Calculations on conduction electrons in B1 Ca2 Cl1 O3 (space group P2_1/c) with r²SCAN + spin-orbit coupling yield a maximum power factor divided by relaxation time at 300 K with a Seebeck coefficient magnitude of at least 100 μV/K of 2.9 ×10¹⁰ W/(m K² s) and a maximum power factor divided by relaxation time at 600 K with a Seebeck coefficient magnitude of at least 100 μV/K of 7.8 ×10¹⁰ W/(m K² s).
With DFT-r2SCAN, we obtain for Ni5 Rh1 Se8 (space group F-43m) a plasma energy of 3.46 eV, an rms band velocity at the Fermi level of 4.39 ×10⁵ m/s, a ρλ of 19.2 ×10⁻¹⁶ Ω m² and a spin polarisation of the current of 23 %.
Calculations on Al2 Pd3 Zn3 (space group P-62m) with DFT-r2SCAN yield a Re(ε) at 633 nm of -8.6 and an imaginary part of the dielectric function at 633 nm of 18.
With DFT-r2SCAN, we obtain for Au2 Nb3 (space group I4/mmm) (-1% (001) biaxial strain) a unit cell dimension a of 3.366 Å, a c-axis length of 15.44 Å, a density of 12.77 g/cm³, an average nearest-neighbor distance of 2.831 Å, a shortest Au–X distance (X in the first shell) of 2.831 Å and a largest Au–ligand distance in the first coordination shell of 3.366 Å. As measured, unstrained Au2 Nb3 (I4/mmm) has a = 3.38, c = 15.18 Å (diffraction).
With r²SCAN+rVV10, we obtain for amorphous Ge0.74Bi0.2Al0.06O1.87 (remark: a learned potential made the glass; this method failed its lab check; its conductivities tend to be low) a kAF (T = 300 K) of 0.493 W m-1 K-1 and a thermal diffusivity D at T = 300 K of 0.254 mm²/s.
Calculations on Ba2InSn7 (space group P-4m2) with DFT-r2SCAN yield an average QTAIM atomic volume of Ba of 30.8 Å³, an average QTAIM atomic volume of In of 31.2 Å³ and an average QTAIM atomic volume of Sn of 33.1 Å³.
With r²SCAN+rVV10, we obtain for Bi2 Cu2 La1 O4 S2 (space group I4/mmm) a B0 of 78 GPa.
With Boltzmann equation in r²SCAN, with Ba's mass set to 40, we obtain for Ba1 N2 Si1 (space group Cmce) (temperature: 300, mass of: Ba, mass: 40.0) an off-diagonal share of the phonon thermal conductivity at 300 K from r2SCAN Boltzmann transport with one atomic species assigned a different mass of 4.00 %, a four-phonon contribution to the total scattering rate of heat-carrying phonons at 300 K with one element's mass modified (BTE, r2SCAN) of 6.0 %, a κ-weighted median phonon MFP at 300 K with mass substitution on one element (Boltzmann transport, r2SCAN meta-GGA) of 27.8 nm, a BTE-calculated LTC along the a axis at 300 K using r2SCAN with one element assigned a different mass of 12.20 W m-1 K-1, a r2SCAN lattice thermal conductivity κ_lat in the b direction at 300 K from the Boltzmann transport equation with one element's mass altered of 5.61 W m-1 K-1 and a κL along c at 300 K (r2SCAN BTE, mass of one atomic species changed) of 11.00 W m-1 K-1.
Calculations on Cu2 Li14 O48 Os7 Ta9 (space group R3) with r²SCAN+U yield a density of 7.90 g/cm³ and a formation energy ΔEcp relative to the most competing phases of 37 meV atom⁻¹.
Calculations on Bi1 Sc1 Te3 (space group R3m) with r²SCAN+D4 yield a cell volume per atom of 32.5 Å^3/atom.
Calculations on Cu1 Pd1 Rh1 Se4 (space group Imma) with DFT-r2SCAN yield an unscreened Drude plasma energy of 1.30 eV, a minimum unscreened plasma energy over polarizations of 1.18 eV, a lowest plasmon energy of 19.26 eV, a solar absorptivity of the opaque material of 52 %, a VLT (10 nm film) of 24 % and a spectral extent of optical hyperbolicity of 0.00 eV.
With r²SCAN shifted to the HSE06 gap, we obtain for Ag2 Cr2 Ni1 S6 (space group C2/m) a n∞ of 3.19, a high-frequency dielectric constant ε∞ of 10.2, a refractive index n (λ = 589 nm) of 3.73, a long-wavelength birefringence of 0.363, a refractive-index anisotropy at 589 nm of 0.996 and an E_onset (direct absorption, α = 1/μm) of 1.36 eV.
With DD-RSH-CAM, we obtain for a bismuth vacancy in Ba2 Bi2 Mg1 (space group Cmc2_1) (Wyckoff position 4a (0, 0.44, 0.79)) a trap level Et − Ev (+/2+) of 0.47 eV, a trap depth Ec − Et (+/2+) of 0.59 eV, a trap level Et − Ev (0/+) of 1.00 eV and a trap depth Ec − Et (0/+) of 0.06 eV.
Calculations on SnSi4C (space group Imm2) (-2.4% biaxial strain in the (001) plane) with DFT (LDA) yield a density of states N(E) averaged over approximately EF ± 0.2 eV of 0.202 states/eV per atom, an energy difference ΔE with respect to the unstrained lattice of 10.95 meV atom⁻¹ and a mean in-plane stress σ∥ (positive = tensile) of -4.464 GPa.
Calculations on the (010) surface of YPdSi (space group Pmmn) (ending in half a plane of Y over Pd, Si, Pd, Si, 2 Y, Si, Pd, Si, Pd and 2 Y) with DFT-r2SCAN yield an outward displacement of the outermost Y atoms relative to the slab centre of -0.27 Å.
Calculations on a neodymium dopant on a mercury site in Ag1 Al1 Hg2 S4 (space group I-42m) with DFT-HSE06 (remark: 4f levels left out) yield a trap level Et − Ev (0/+) of 1.57 eV and a trap depth Ec − Et (0/+) of 0.00 eV.